DFT (r2SCAN) run on TaTiMo (space group I4mm) finished: DOS within ~0.2 eV of E_F = 1.338 states/eV per atom, mean Fermi speed = 3.279 10⁵ m/s, unscreened plasma energy averaged over polarisation directions = 5.347 eV, basal-plane Drude plasma energy ħω_p = 5.987 eV, c-axis unscreened plasma energy = 3.752 eV, product of resistivity and electron mean free path, averaged over directions = 6.846 10⁻¹⁶ Ω m²
hybrid DFT (HSE06) run on PbRaF4 (space group #8) finished: high-frequency dielectric constant ε_∞ = 2.56, frequency of the lowest-lying optical mode = 24 cm-1, frequency of the highest phonon mode = 336 cm-1
DFT (r2SCAN) run on Pt5MnTi2Sc2 (space group #63) finished: calculated density = 11.99 g/cc, energy above the convex hull of competing phases = 59 meV per atom, atomisation energy per atom = 5.94 eV/atom, electronic DOS g(E_F) = 0.52 per eV per atom
r2SCAN+rVV10 run on CuCeF6 (space group #12) finished: calculated density = 3.86 g/cc, energy above the convex hull of competing phases = 78 meV per atom, atomisation energy per atom = 4.84 eV/atom
DFT (r2SCAN) run on AlRe2Ti (space group #225) finished: ΔH_f = -0.21 eV/atom
DFT (r2SCAN) run on YbSrF4 (space group #141) finished: calculated density = 6.15 g/cc, energy above the convex hull of competing phases = 6 meV per atom, atomisation energy per atom = 5.35 eV/atom
DFT (r2SCAN) run on LiNaS (space group #216) (remark: doubtful: it includes the strain energy of another functional's geometry) finished: ΔH_mix relative to Li2S (Fm-3m) and Na2S (Fm-3m) = 67.56 meV per atom
r2SCAN+U run on MoTl2LiF6 (space group #225) finished: calculated density = 7.11 g/cc, energy above the convex hull of competing phases = -14 meV per atom
r2SCAN+U run on cuprous chromite (space group #62) finished: minimum splitting between the top two valence bands near the VBM = 0.34 eV, hole effective mass in the lightest direction = 1.10 m_0, highest hole effective mass in any crystal direction = 15.13 m_0, VB1–VB2 splitting at the VBM = 0.81 eV, abs(E_c↑ − E_c↓) = 0.00 eV, splitting between the spin-up and spin-down valence band maxima = 0.00 eV
DFT (r2SCAN) run on LiPtAs (space group P63/mmc) finished: calculated density = 10.13 g/cc, atomisation energy per atom = 3.97 eV/atom, electronic DOS g(E_F) = 0.34 per eV per atom
DFT-PBE run on CdBa2TeO6 (space group #148) finished: cell volume per atom = 15.2 Å³/atom
DFT (r2SCAN) run on MoZrGe (space group #139) finished: calculated density = 8.11 g/cc, energy above the convex hull of competing phases = 36 meV per atom, atomisation energy per atom = 5.68 eV/atom, electronic DOS g(E_F) = 0.55 per eV per atom
vdW-DF-cx run on wurtzite BP (space group P63mc), at 1.5 GPa finished: softest optical mode frequency at q = 0 (negative if unstable) = 206.6 cm-1
DFT (r2SCAN) run on BaLi5 (space group P6/mmm) finished: softest optical mode frequency at q = 0 (negative if unstable) = 69.14 cm-1, ρ_ph(300 K) in the ab plane = 40.59 uOhm cm, phonon-limited resistivity along the c axis at 300 K = 21.44 uOhm cm, electronic mean free path ℓ at 300 K = 5.627 nm
hybrid DFT (HSE06) run on TaCsB2O6 (space group #38) finished: theoretical min. direct gap = 5.25 eV
DFT (r2SCAN) run on RuNi2CaB2 (space group #191) finished: calculated density = 6.68 g/cc, atomisation energy per atom = 5.40 eV/atom, electronic DOS g(E_F) = 0.28 per eV per atom
DFT-PBEsol run on zinc-blende gallium(III) arsenide (space group #216), ε_biax = +1.5% in the (001) plane finished: isotropic aggregate V_S = 2.844 km s⁻¹, θ_D^el = 329.6 K [expt.: unstrained GaAs (F-43m): transverse speed of sound = 3.35 km/s (single crystal, 300 K, piezoelectrically active shear mode), Debye temperature = 344 K (0 K)]
DFT-PBE run on W5Sb2S11Br2 (space group #1) finished: theoretical band-gap energy = 1.44 eV
DFT-PBE run on LiKSiF6 (space group #216) finished: cell volume per atom = 13.0 Å³/atom
DFT (r2SCAN) run on Zn17Th2 (space group #166) finished: solar absorptance of a flat surface = 33 %, LSPR quality factor −ε′/ε″ (λ = 350 nm) = 0.48, R at 350 nm = 57 %, daylight transmittance at a film thickness of 10 nm = 11 %, variation of reflectance R with polarisation at 350 nm = 3 points, middle principal plasma frequency normalised by the highest = 0.89
DFT (r2SCAN) run on NaTlPb2F6 (space group P3m1) finished: net spin moment = 0.00 Bohr magnetons per atom
hybrid DFT (HSE06) run on PdSeS (space group #14) finished: theoretical min. direct gap = 1.47 eV [expt.: PdSeS (alloy, Pbca): band gap = 0.65 eV]
DFT (r2SCAN) run on BiNiCe (space group #216) (remark: the magnetic order is undecided) finished: net spin moment = 0.33 Bohr magnetons per atom
DFT (r2SCAN) run on γ-Rh2SrAs2 finished: calculated density = 7.39 g/cc, atomisation energy per atom = 4.57 eV/atom, electronic DOS g(E_F) = 0.63 per eV per atom
r2SCAN+D4 run on SiH2S (space group #12) finished: ΔH_f = -0.28 eV/atom
PET-OMAD-S (machine-learned potential) run on defect chalcopyrite Al2HgSe4 finished: elastic stiffness constant C44 = 27.94 GPa, ν_VRH = 0.268, polycrystalline P-wave velocity = 3.393 km s⁻¹, isotropic aggregate V_S = 1.911 km s⁻¹, θ_D^el = 215.7 K
VASP (PBEsol with hybrid band edges) run on SnS (Na doping 10^18.8/cm³, Cl doping 10^18.8/cm³, growth temp. 375°C, anion share 1) finished: common logarithm of the number of holes per cubic centimeter = 18.74, log10 of the compensating charge density in cm⁻³ = 18.59, log10 dopant solubility [cm^-3] = 15.97, dopant chemical potential relative to saturation = 0.175 eV
r2SCAN+U run on FeGeF8 (space group #12) finished: ΔH_f = -2.30 eV/atom
DFT-PBE run on boron nitride (space group #216), ε_biax = -4.5% in the (001) plane (remark: without LO-TO splitting) finished: top zone-centre optical mode = 1151 cm-1 [expt.: unstrained BN (F-43m): highest zone-centre phonon = 1054 cm⁻¹]
DFT (r2SCAN) run on Pd3Rh3SbAs2 (space group #189) finished: calculated density = 10.54 g/cc, energy above the convex hull of competing phases = 41 meV per atom, atomisation energy per atom = 4.55 eV/atom, electronic DOS g(E_F) = 0.29 per eV per atom
r2SCAN+rVV10 run on scheelite-type PWO (space group #88) finished: net spin moment = 0.00 Bohr magnetons per atom
PET-OMAD-S (machine-learned potential) run on AlBP2 (space group #115) finished: arithmetic mean of the Voigt and Reuss shear moduli = 60.91 GPa, Young's modulus (Voigt–Reuss–Hill average) = 154.6 GPa, ω_max(Γ) of the simulation cell = 657.1 cm-1, ν_VRH = 0.269, polycrystalline P-wave velocity = 8.537 km s⁻¹, isotropic aggregate V_S = 4.802 km s⁻¹